Calculated properties

evGW0@PBEsol gives Al₂O₅Pb₂ (space group Immm) a calculated lowest direct bandgap of 3.753 eV.
HSE gives As₇Ga₆In (space group R3m) a calculated lowest direct bandgap of 0.960 eV.
HSE predicts that Al₄AsInP₄ (space group R3m) (uniaxial strain ∥ [11̄00]: +2%) has a calculated lowest direct bandgap of 2.640 eV.
HSE06+D3(BJ) gives C₂N₄O₄S₃ (space group C2/c) a calculated lowest direct bandgap of 2.640 eV and a directionally averaged hole effective mass (harmonic mean) of 2.774 mₑ.
HSE gives AlGa₅P₆ (space group Pmm2) a calculated lowest direct bandgap of 2.289 eV.
HISS predicts that a (110) slab of CaF₄Mg (space group C2/c) (slab thickness = 9.6 Å) has a calculated lowest direct bandgap of 8.895 eV.
When unstrained ZrO2 (monoclinic, P21/c) is measured, the smallest direct gap is 5.3 eV (electron energy loss spectroscopy). r2SCANh gives orthorhombic-I ZrO2 (space group Pbca) (+0.8% biaxial strain in the (001) plane) a calculated lowest direct bandgap of 5.251 eV.
rev-vdW-DF2 gives a sheet of Pt2SSe2Te (space group P21) (1 layer) a calculated lowest direct bandgap of 1.525 eV.
PBE0 predicts that ScBiO3 (space group Cc) (+3% biaxial strain in the (001) plane) has a calculated lowest direct bandgap of 5.056 eV, an energy difference ΔE with respect to the unstrained lattice of 12.20 meV atom⁻¹ and an average in-plane stress (tensile positive) of 4.548 GPa.
GGA-PBEsol predicts that Fr6S2IBr (space group P-6m2) has a calculated lowest direct bandgap of 1.538 eV.
When unstrained LiO (P63/mmc) is measured, the optical gap is 3.0 eV (powder, 295 K, UV/Vis diffuse reflectance). DD-RSH-CAM predicts that hexagonal LiO (space group P63/mmc) (+1.6% biaxial strain in the (0001) plane) has a calculated lowest direct bandgap of 7.044 eV.
As measured, unstrained ZnGeAs2 (I-42d) has a band gap of 1.15 eV. DD-r2SCANH predicts that chalcopyrite zinc germanium diarsenide (uniaxial strain ∥ [100]: -3%) has a calculated lowest direct bandgap of 0.873 eV.
WC predicts that AsCa₂ClS₂Zn₂ (space group Imm2) (remark: doubtful: it relaxed to a cell whose proportions differ from the given one's by over 8%) has a calculated lowest direct bandgap of 0.779 eV.
PBE0@PBE predicts that a two-dimensional (2D) nanosheet of HfSSe (bilayer, 180° twist, Se on top of Hf) has a calculated lowest direct bandgap of 3.287 eV.
When unstrained Sr2Ta2O7 (Cmcm) is measured, the band gap is 4.55 eV (powder). DFT-LDA gives Sr2Ta2O7 (space group Cmc21) (+1.5% uniaxial strain along [010]) a calculated lowest direct bandgap of 2.778 eV.
B3LYP predicts that InAl2NP2 (space group I-4m2) (+2.25% shear strain between [100] and [001]) has a calculated lowest direct bandgap of 1.548 eV.
Measurements on unstrained Hf3N4 (cubic (c-Hf3N4), I-43d) find a band gap of 1.8 eV. LDA (VWN) predicts that trihafnium tetranitride (space group C2/m) ((001) in-plane biaxial strain of -2.25%, no out-of-plane cell relaxation) has a calculated lowest direct bandgap of 0.772 eV.
HSE predicts that AlAs₂Ga₇Sb₆ (space group Pm) ((001) in-plane biaxial strain of +2.4%, no out-of-plane cell relaxation) has a calculated lowest direct bandgap of 0.155 eV.
WC gives GaAlPSb (space group Pmm2) (+1% biaxial strain in the (010) plane) (remark: doubtful: the gap is so narrow that the bands may be crossed or inverted) a calculated lowest direct bandgap of 0.213 eV.
DFT-LDA predicts that Y2Zn2AsSbO2 (space group P4mm) has a calculated lowest direct bandgap of 0.644 eV.
r2SCANh+SOC gives CdHg₂S₅SeZn₃ (space group Cm) a calculated lowest direct bandgap of 1.421 eV.
GGA-PBEsol predicts that LaYbSe2S (space group Cmc21) (+1.5% uniaxial strain along [010]) (remark: 4f levels left out) has a calculated lowest direct bandgap of 0.869 eV.
HSE predicts that a (010) slab of Cd₂S₂TeZn (space group Imm2) (slab thickness = 4.2 Å) has a calculated lowest direct bandgap of 2.164 eV.
HSE predicts that SnGeSSe (space group Pm) has a calculated lowest direct bandgap of 1.294 eV.
GGA-PBEsol gives Al₄As₄CdS (space group R3m) (+1.5% (0001) biaxial strain) a calculated lowest direct bandgap of 1.404 eV.
Measurements on unstrained NaBiTi2O6 (alloy, R3c) find a band gap of 3.26 eV (diffuse reflectance). PBE0 gives NBT (space group Cmm2) (lattice parameters set to NaBiSn₂O₆ values) a calculated lowest direct bandgap of 4.609 eV.
evGW0@r2SCAN predicts that MoO₁₂W₃ (space group I4mm) has a calculated lowest direct bandgap of 1.209 eV and an optical transition energy (median) of 5.513 eV.
r2SCAN+D3(BJ) gives silicon monotelluride (space group Cmc2₁) (-1% (010) biaxial strain) a calculated lowest direct bandgap of 0.702 eV.
B1WC gives Mg₃Te₅Zn₂ (space group I4̄m2) (lattice parameters set to Cd₃Zn₂Te₅ values) a calculated lowest direct bandgap of 2.389 eV.
HSE predicts that a (100) slab of magnesium monosulfide (space group P4₂/mnm) (slab thickness = 10.2 Å) has a calculated lowest direct bandgap of 4.684 eV.
r²SCAN gives BaLiP (space group P6̄m2) a calculated lowest direct bandgap of 1.065 eV.
HSE gives a (100) slab of Br₄Cs₂Mg (space group I4/mmm) (slab thickness = 8.0 Å) a calculated lowest direct bandgap of 4.676 eV.